Computed values

LiSrAl3N4 (P-1) (with r2SCAN cell and atomic positions) was studied in PBE0, where its theoretical least direct gap equals 5.12 eV.

CuPdO3 (Cmmm) was studied in HSE06 hybrid DFT, where its theoretical least direct gap equals 1.41 eV.

CsCdAuS2 (Cmme) was studied in BLYP, where its theoretical least direct gap equals 2.20 eV.

LiIn2GeBr5 (Cmc21) was studied in r2SCAN+rVV10, where its theoretical least direct gap equals 1.90 eV.

Ni3O4 (C2/m) was studied in HSE06 hybrid DFT, where its theoretical least direct gap equals 1.76 eV.

Within HSE06 hybrid DFT, CaMoN2 (P6_3/mmc) is found to have a theoretical least direct gap of 1.73 eV and a theoretical band gap with spin-orbit coupling of 0.47 eV.

Rb(HNO3)2(NO3) (P1) was studied in HSE06 hybrid DFT, where its theoretical least direct gap equals 4.80 eV and its theoretical band gap with spin-orbit coupling equals 4.80 eV.

UCl4F (I4/m) was studied in HSE06 hybrid DFT, where its theoretical least direct gap equals 3.65 eV.

Within HSE06 hybrid DFT, NaSnP (P3m1) is found to have a theoretical least direct gap of 1.93 eV, a theoretical band gap with spin-orbit coupling of 1.12 eV and a theoretical least direct gap with spin-orbit coupling of 1.91 eV. In experiments on NaSnP (P63mc), the optical gap is 0.95 eV (from a Tauc plot for an indirect gap, at an unstated temperature, by diffuse reflectance).

Within HSE06 hybrid DFT, Na2LiOCl (P4/mmm) is found to have a theoretical least direct gap of 4.58 eV and a theoretical band gap with spin-orbit coupling of 4.55 eV.

Within HSE06 hybrid DFT, EuCrOsO6 (P-31c) is found to have a theoretical least direct gap of 0.75 eV.

CoGaV3Se8 (R3m) was studied in HSE06 hybrid DFT, where its theoretical least direct gap equals 1.36 eV.

NiGa2S4 (P-3m1) was studied in HSE06 hybrid DFT, where its theoretical least direct gap equals 2.09 eV. Experiment gives it a smallest direct gap of 1.71 eV (0 K, direct absorption edge against temperature).

Eu2InNbO6 (P2_1/c) was studied in r2SCAN meta-GGA, where its theoretical least direct gap equals 0.29 eV.

CsAg3F6 (P1) was studied in HSE06 hybrid DFT, where its theoretical least direct gap equals 2.19 eV.

chloromenite (Cu9O2(SeO3)4Cl6) was studied in r2SCAN meta-GGA, where its theoretical least direct gap equals 0.62 eV.

BiInTe (Pnma) was studied in GW (G₀W₀@r2SCAN), where its theoretical least direct gap equals 1.04 eV, its quasiparticle weight at valence top equals 0.77, its quasiparticle weight at conduction bottom equals 0.78, its theoretical band gap with spin-orbit coupling equals 0.51 eV and its theoretical least direct gap with spin-orbit coupling equals 0.54 eV.

Within HSE06 hybrid DFT, SrCr2O4 (Pnma) is found to have a theoretical least direct gap of 3.91 eV.

Within HSE06 hybrid DFT, BaGeN2 (Cmce) is found to have a theoretical least direct gap of 3.41 eV and a theoretical band gap with spin-orbit coupling of 3.41 eV.

Within HSE06 hybrid DFT, Sr3AsN (Pm-3m) is found to have a theoretical least direct gap of 1.24 eV.

Within HSE06 hybrid DFT, C12H18MnO14S2 (P-1) is found to have a theoretical least direct gap of 3.06 eV.

Within r2SCAN meta-GGA, SnP2O7 (Pa-3) is found to have a theoretical least direct gap of 4.54 eV and a theoretical band gap with spin-orbit coupling of 4.54 eV.

YAsP4 (P2_1/m) was studied in HSE06 hybrid DFT, where its theoretical least direct gap equals 1.26 eV and its theoretical band gap with spin-orbit coupling equals 0.79 eV.

Within HSE06 hybrid DFT, C12H20AuF6N4Sb (P-1) is found to have a theoretical least direct gap of 4.42 eV, a theoretical band gap with spin-orbit coupling of 4.27 eV and a theoretical least direct gap with spin-orbit coupling of 4.34 eV.

wurtzite GaAs (P63mc) was studied in HSE06 hybrid DFT, where its theoretical least direct gap equals 1.35 eV. Experiment gives GaAs (zincblende, F-43m) a band gap of 1.43 eV.

Rb2Cr2GeSe6 (C2/m) was studied in r2SCAN+rVV10, where its theoretical least direct gap equals 1.13 eV.

C10H8BrNO3 (P2_1) was studied in HSE06 hybrid DFT, where its theoretical least direct gap equals 3.87 eV and its theoretical band gap with spin-orbit coupling equals 3.77 eV.

Within HSE06 hybrid DFT, Sr2CaF6 (Immm) is found to have a theoretical least direct gap of 9.15 eV and a theoretical band gap with spin-orbit coupling of 9.07 eV.

Within HSE06 hybrid DFT, NdTbCu2O2Se2 (P4mm) (remark: 4f levels left out) is found to have a theoretical least direct gap of 2.42 eV.

C16H20CuMo6N6O22 (P-1) was studied in HSE06 hybrid DFT, where its theoretical least direct gap equals 3.82 eV.

Sc2CBr2 (R-3m) was studied in HSE06 hybrid DFT, where its theoretical least direct gap equals 2.01 eV and its theoretical band gap with spin-orbit coupling equals 1.43 eV.

Within r2SCAN meta-GGA, NaPrO2 (I4_1/amd) (remark: 4f levels left out) is found to have a theoretical least direct gap of 3.89 eV.